Simulation summary

Ca2SnO4(010) with an AcH2(110) overlayer | r2SCAN+rVV10 (remark: this method failed a lab check: work of separation) | work of separation per unit area: 2.83 J/m²
CaPRb4 [No. 129] | r²SCAN | density: 1.86 g/cc | cohesive energy (E_coh): 1.86 eV atom⁻¹
a-Si30N14O10H46 (at.%, density 1.978 g/cm³) | r2SCAN+rVV10 (remark: a learned potential made the glass) | phonon heat capacity Cv(500 K) in the harmonic approximation: 1.31 kJ/(kg K) | phonon heat capacity Cv(600 K) in the harmonic approximation: 1.43 kJ/(kg K)
BiLi3O4 [No. 13] | HSE | mean bond length between the Bi site and its 6 nearest neighbours: 2.096 Å
laurite (RuS2) | r2SCAN shifted to the HSE06 gap | static refractive index n(0): 3.49 | high-frequency dielectric constant ε∞: 12.2 | n(589 nm): 3.83 | photon energy hν at the 1 per micron onset of direct absorption: 2.83 eV | theoretical absorption onset relative to the band gap: 1.10 eV | photon energy hν at the 10 per micron onset of direct absorption: 3.21 eV
CdI2-type GeI2, r2SCAN+rVV10 optimized structure | an optimally tuned hybrid with spin-orbit coupling | theoretical lowest direct bandgap: 2.75 eV; vs observed: band gap = 2.59 eV (optical measurement)
Ni2In3 deposited on AlAs(001) | r²SCAN | interface energy: 1.01 J/m²
Cu2MoS4 [P-42m], F on S's site | r2SCAN+rVV10 with HSE06 band edges | zero-phonon line energy E_ZPL for capture of a hole by the defect with charge 0: 0.98 eV | reorganisation energy λ for hole capture by a centre of charge 0: 0.12 eV | mean phonon energy of the q → q + 1 hole-capture transition with q = 0: 39 meV | lower bound to the Huang-Rhys S factor for hole capture at a centre in charge state 0: 3.1 | classical barrier height Eb for nonradiative h⁺ capture at q = 0: 1.55 eV | peak emission energy Eem for hole capture at charge 0 (if radiative): 0.86 eV
LiBr(100)/NaBr(100) heterojunction | r2SCAN+rVV10 with HSE06 band edges | valence-band offset (film minus the substrate): 0.0911 eV | conduction-band offset (film minus the substrate): 0.887 eV
IrLa4Rh2 [No. 43] | r²SCAN | PDOS(EF) of lanthanum 5d orbitals per eV per atom of La: 0.61 | PDOS(EF) of lanthanum 4f orbitals per eV per atom of La: 0.064 | PDOS(EF) of rhodium 4d orbitals per eV per atom of Rh: 0.20 | PDOS(EF) of iridium 5d orbitals per eV per atom of Ir: 0.18
BrCaPZn [No. 166] | r2SCAN+rVV10 | average QTAIM charge of Ca: 1.49 e | average QTAIM charge of Zn: 0.64 e | average QTAIM charge of P: -1.36 e | average QTAIM charge of Br: -0.77 e
Ba2LaO6W [No. 14] | r2SCAN+U | mean-field transition temperature TMF: 9.7 K | paramagnetic Curie–Weiss temperature: 9.7 K
La5Co2B6 [R-3m] | r²SCAN (remark: metallic, and in good metals electrons carry most of the heat) | B/G: 1.30 | longitudinal sound velocity: 4.78 km/s | shear sound velocity: 2.95 km/s | average speed of sound: 3.25 km/s | Debye temperature: 376 K | glass limit of κ_lat: 0.90 W m⁻¹ K⁻¹
Al4Ca2Cu3Zn [No. 115] | r²SCAN (remark: metallic, and in good metals electrons carry most of the heat) | B/G: 2.61 | longitudinal sound velocity: 5.28 km/s | shear sound velocity: 2.66 km/s | average speed of sound: 2.98 km/s | Debye temperature: 338 K | glass limit of κ_lat: 0.86 W m⁻¹ K⁻¹
BaMgSiO4 [P63], electrons | r2SCAN + spin-orbit coupling | maximum PF/τ at 300 K: 2.9 ×10¹⁰ W/(m K² s) | maximum PF/τ at 600 K: 8.6 ×10¹⁰ W/(m K² s) | maximum PF/τ at 900 K: 15 ×10¹⁰ W/(m K² s)
CuYZn2 [No. 63] | r²SCAN | unscreened Drude ħω_p: 4.43 eV | lowest bare plasma energy over all polarisations: 3.87 eV | lowest plasmon energy ħω_pl: 12.99 eV | Q_LSP (−ε′/ε″) at 633 nm: 0.12 | absorptance averaged over the solar spectrum in the opaque limit: 38 % | visible light transmission (VLT) through a 10 nm film: 21 %
BaTaAsO6 [P312] | r²SCAN | electric field gradient Vzz at O: 8.59 ×10²¹ V/m² | quadrupole asymmetry parameter for oxygen: 0.21 | O NQCC (absolute value): 5.32 MHz | highest nuclear quadrupole resonance frequency of oxygen: 1.58 MHz
delta-CsI3Pb [No. 62] | GGA-PBEsol | relative permittivity εr (electronic contribution, averaged over directions): 5.010 | static refractive index n(0) averaged over directions: 2.238; vs observed: CsI3Pb (phase not stated): refractive index = 2.46 (at 435 nm)
CaMgPd [No. 62] | r²SCAN (remark: metallic, and in good metals electrons carry most of the heat) | Wiedemann–Franz estimate of κe at T = 300 K: 75 W m⁻¹ K⁻¹ | B/G: 2.37 | longitudinal sound velocity: 4.50 km/s | shear sound velocity: 2.34 km/s | average speed of sound: 2.61 km/s | Debye temperature: 276 K | glass limit of κ_lat: 0.64 W m⁻¹ K⁻¹
C2Er2Te [No. 15] | HSE (remark: 4f moments left out) | net magnetic moment μ: 0.00 μ_B/atom
BaCoSi2 [No. 59] | r²SCAN | wavelength of the reflectance dip: 440 nm | reflectivity at the dip: 34 %
AsBa2GaSn [No. 11], holes | r2SCAN + spin-orbit coupling (remark: The undoped crystal's own electrons and holes change the coefficient by 10 μV/K or more up to 10¹⁹ per cm³ at 300 K, up to 10²⁰ at 600 K and up to 10²⁰ at 900 K, and the second set's often at heavier doping and lower temperature too. Those values hang on the gap, and on giving electrons and holes the same relaxation time. r2SCAN usually makes a gap too narrow. HSE06 gives these bands a gap of 0.22 eV) | thermopower S with 1e+18 carriers/cm³ at 900 K: 18 uV/K | thermopower S with 1e+19 carriers/cm³ at 900 K: 25 uV/K | thermopower S with 1e+20 carriers/cm³ at 900 K: 74 uV/K | thermopower S with 1e+21 carriers/cm³ at 900 K: 38 uV/K
Cs2Se4S [P-1] | r2SCAN+rVV10 | avg. Bader vol. (Cs): 38.0 Å^3 | avg. Bader vol. (Se): 33.3 Å^3 | avg. Bader vol. (S): 26.6 Å^3
BaSb2Sn2 [No. 166] | r2SCAN+rVV10 | density: 6.05 g/cc | E_hull (compound itself excluded from the hull): 2 meV per atom | cohesive energy (E_coh): 3.49 eV atom⁻¹ | density of states at the Fermi energy: 0.01 per eV per atom
GeLa2O8Ru [No. 5] | r²SCAN | net magnetic moment μ: 0.00 μ_B/atom
half-Heusler RuSbV, n-type carriers | r2SCAN + spin-orbit coupling (remark: The undoped crystal's own electrons and holes change the coefficient by 10 μV/K or more up to 10¹⁹ per cm³ at 600 K and up to 10²⁰ at 900 K, and the second set's often at heavier doping and lower temperature too. Those values hang on the gap, and on giving electrons and holes the same relaxation time. HSE06 gives these bands a gap of 1.05 eV) | maximum PF/τ at 300 K: 17 ×10¹⁰ W/(m K² s) | maximum PF/τ at 600 K: 63 ×10¹⁰ W/(m K² s) | maximum PF/τ at 900 K: 100 ×10¹⁰ W/(m K² s)
scheelite SrWO4 [I41/a], -3.6% biaxial strain in the (110) plane | HSE | theoretical Eg: 5.93 eV
In3La3PtRh2 [No. 189] | r²SCAN | wavelength of the reflectance dip: 690 nm | reflectivity at the dip: 49 %
Br6MnPuTl [No. 163] | HSE | maximum magnitude of the atomic-sphere moment μ(Pu): 4.79 μ_B | maximum magnitude of the atomic-sphere moment μ(Mn): 4.56 μ_B
Ag5AuSe3 [No. 2] | r²SCAN | unscreened plasma frequency: 0.47 eV | root-mean-square Fermi velocity: 2.64 ×10⁵ m/s | ρλ: 637 ×10⁻¹⁶ Ω m² | lowest plasma frequency ωp: 0.27 eV | Drude plasma energy (maximum over directions): 0.58 eV | resistivity–mean free path product along the best axis: 438 ×10⁻¹⁶ Ω m²
Au3Cu [No. 139] | GGA-PBEsol | electronic DOS in a window of about ±0.2 eV centered on the Fermi energy: 0.269 states/eV per atom | average Fermi velocity: 11.39 10⁵ m/s | modulus of rigidity (Hill average): 23.31 GPa | isotropic Young's modulus in the Voigt–Reuss–Hill (VRH) scheme: 66.91 GPa | total-energy difference E − E_Pm-3m: 5.54 meV per atom | isotropic Poisson ratio (VRH): 0.435
B2CaF8 [No. 148] | HSE | theoretical lowest direct bandgap: 11.00 eV | theoretical E_gap with SO coupling: 10.99 eV